composition	cell volume V (measured) [Å³]
Li (Im-3m, 2 atoms per cell, 293 K, diffraction)	43.27
MnGd3AlS7 (P63, 24 atoms per cell)	500.2
C (graphite, rhombohedral (β), R-3m, 6 atoms per cell, hexagonal axes)	52.93
MnCo2Si (Fm-3m, 16 atoms per cell, single crystal, 298 K, single-crystal X-ray diffraction)	181.2
Na3SiH3O5 (P21/c, 48 atoms per cell, diffraction)	505.2
MoRh3 (P63/mmc, Z = 2, diffraction)	112.1
Fe2GeO4 (Fd-3m, Z = 8, 295 K, synchrotron X-ray powder diffraction)	595.6
CuSe2 (krutaite, Pa-3, 12 atoms per cell)	228.8
Mn2Sn (C7, P63/mmc, 6 atoms per cell)	92.87
SrPo (Fm-3m, 8 atoms per cell)	313.9
Gd2Hf2O7 (pyrochlore, Fd-3m, Z = 8, X-ray diffraction)	1154
KRb2FeF6 (Fm-3m, Z = 4, 293 K, diffraction)	697.6
SiC (4H, P63mc, 8 atoms per cell, 300 K)	82.44
LaPd2Sb2 (CaBe2Ge2 type, P4/nmm, Z = 2, polycrystal, x-ray diffraction)	214.2
TbN (Fm-3m, Z = 4, powder)	119.8
PtP2 (C2, Pa-3, Z = 4, powder, X-ray diffraction)	184.6
BaAl2Ge2O8 (C2/c, 104 atoms per cell, diffraction)	1571
PdSb2 (pyrite type, Pa-3, 12 atoms per cell)	268.6
Mg2NF (I41/amd, 16 atoms per cell, diffraction)	176
YFe2Ge2 (I4/mmm, 10 atoms per cell, polycrystal, powder X-ray diffraction)	164.1
GdInRh (P-62m, 9 atoms per cell, diffraction)	191.6
RbGd2CuSe4 (Cmcm, Z = 4, diffraction)	852.1
GeSb4Te7 (P-3m1, Z = 1, powder, X-ray diffraction)	376.4
Li2O (fluorite, Fm-3m, 12 atoms per cell)	98.16
TmTl3 (Pm-3m, 4 atoms per cell, diffraction)	100.9
NaBiF6 (R-3, hexagonal axes, Z = 3, diffraction)	392.5
Li (bcc, Im-3m, 2 atoms per cell, 0 K)	42.55
Na3SiH5O6 (Pbca, 120 atoms per cell, diffraction)	1187
GdS (Fm-3m, 8 atoms per cell)	171.9
Ca5Si2CO11 (P21/c, 76 atoms per cell, diffraction)	976.9
SiO2 (P42/mnm, Z = 2, 300 K, diffraction)	46.61
ThNBr (PbFCl type, P4/nmm, 6 atoms per cell)	126.2